Measured properties

| compound | unit cell volume [Å³], measured |
|---|---|
| B (orthorhombic gamma-B28, Pnnm, 28 atoms per cell, powder, X-ray diffraction) | 198.5 |
| CuI (zinc blende, F-43m, 8 atoms per cell) | 221.1 |
| Mo3Ga (A15, Pm-3n, Z = 2) | 120.8 |
| CoSb2O6 (P42/mnm, Z = 2, powder, neutron diffraction) | 200.5 |
| LaGaO3 (Pnma, 20 atoms per cell, diffraction) | 235.6 |
| Nd2Zr2O7 (pyrochlore, Fd-3m, Z = 8, 290 K, synchrotron powder XRD) | 1216 |
| Sc2VO5 (I-4, 80 atoms per cell, 296 K, diffraction) | 886.2 |
| LaCu2In (MnCu2Al type, Fm-3m, 16 atoms per cell) | 320.7 |
| N2H12CuC4O6 (C2/c, Z = 4, diffraction) | 851.1 |
| TaCu3Se4 (P-43m, Z = 1, powder, X-ray diffraction) | 181.3 |
| Cs2AgCl3 (Pnma, Z = 4, diffraction) | 828.2 |
| C10H4BrO (P21/c, 64 atoms per cell, 300 K, diffraction) | 742.7 |
| Nb3Ga (Cr3Ga type, Pm-3n, 8 atoms per cell) | 139.1 |
| RbSmMo2O8 (Pbcn, Z = 4, 300 K, diffraction) | 790.2 |
| TmB2Ru3 (P6/mmm, Z = 1, diffraction) | 77.79 |
| TiCo2 (Fd-3m, Z = 8, diffraction) | 301.3 |